HSE run on MgGeO3 [#61], (001) in-plane biaxial strain of -1.5% (remark: without LO-TO splitting) finished: highest Γ-point phonon frequency = 938 1/cm [expt.: unstrained MgGeO3 (Pbca): highest zone-centre phonon 903 cm⁻¹ (powder, micro-Raman spectroscopy)]
PET-OMat-S (machine-learned potential) run on In3Se2S2 [#12] (remark: without LO-TO splitting) finished: highest Γ-point phonon frequency = 212 1/cm
SevenNet-0 (machine-learned potential) run on Fe2LuBaO5 [#123] (remark: without LO-TO splitting) finished: highest Γ-point phonon frequency = 496 1/cm
PET-MAD-S 1.6 (machine-learned potential) run on Ir5ZrP [#123] (remark: without LO-TO splitting) finished: highest Γ-point phonon frequency = 322 1/cm
r²SCAN run on Al3Ru4B2 [#123] (remark: without LO-TO splitting) finished: highest Γ-point phonon frequency = 643 1/cm
r²SCAN run on Mg4ZnSe2Te3 [#119] (remark: without LO-TO splitting) finished: highest Γ-point phonon frequency = 311 1/cm
PET-OMAD-S (machine-learned potential) run on WSn3N6 [#36] (remark: without LO-TO splitting) finished: highest Γ-point phonon frequency = 914 1/cm
MACE-MPA-0 (machine-learned potential) run on Sn3GeSi [#160], sheared by +1.8% between the [1-100] and [0001] axes (remark: without LO-TO splitting) finished: highest Γ-point phonon frequency = 299 1/cm
r²SCAN run on Zn2Cd3Te5 [#160], uniaxial strain ε = -1.5% along [11-20] (remark: without LO-TO splitting) finished: highest Γ-point phonon frequency = 186 1/cm
HSE run on YAsTe [#129], under 1.5 GPa (remark: without LO-TO splitting) finished: highest Γ-point phonon frequency = 191 1/cm
SevenNet-l3i5 (machine-learned potential) run on PdAu5 [#155] (remark: without LO-TO splitting) finished: highest Γ-point phonon frequency = 122 1/cm
PET-OMat-S (machine-learned potential) run on CuHfGe [#194] (remark: without LO-TO splitting) finished: highest Γ-point phonon frequency = 278 1/cm